DFT results

Task: estimate the LDA result for ZrBiSe [Immm, orthorhombic].
Answer: density of states within about 0.2 eV of the Fermi energy 0.209 states/eV per atom

Q: What does LDA give for Y6SnGeC2 [Fm-3m]?
A: The density of states within about 0.2 eV of the Fermi energy is 0.381 states/eV per atom.

Task: estimate the optB86b-vdW result for Ti2AlN [P63/mmc, hexagonal] (+1% biaxial strain parallel to (0001)).
Answer: density of states within about 0.2 eV of the Fermi energy 0.479 states/eV per atom, strain energy per atom 2.434 meV per atom and mean in-plane stress (negative in compression) 3.185 GPa

In experiments on unstrained Co2FeSi (L2_1 full Heusler, Fm-3m), the ordered moment is 2.6 μB (for Fe, 300 K, XMCD at L2).
Q: What does r²SCAN give for Co2FeSi [Fm-3m] (+3% uniaxial strain along [111], other dimensions held)?
A: The density of states within about 0.2 eV of the Fermi energy is 0.142 states/eV per atom, the DOS spin polarization near EF is 93.70 % and the maximum local spin moment is 3.203 μB.

Task: estimate the OFR2 result for Ta5Zn [P-62m, hexagonal].
Answer: density of states within about 0.2 eV of the Fermi energy 1.323 states/eV per atom

Q: What does r²SCAN+SOC give for SrAg2PtGe [I4mm, tetragonal]?
A: The density of states within about 0.2 eV of the Fermi energy is 0.460 states/eV per atom.

Q: What does SCAN+rVV10 give for LaSc3S4 [Pm-3m, cubic] (-0.75% biaxial strain parallel to (001))?
A: The density of states within about 0.2 eV of the Fermi energy is 0.540 states/eV per atom, the strain energy per atom is 2.264 meV per atom and the mean in-plane stress (negative in compression) is -2.010 GPa.

Q: What does N12 give for Fe6GaSn [P-6m2] (on the lattice of Fe6GaGe)?
A: The density of states within about 0.2 eV of the Fermi energy is 0.695 states/eV per atom, the DOS spin polarization near EF is -7.50 % and the maximum local spin moment is 2.034 μB.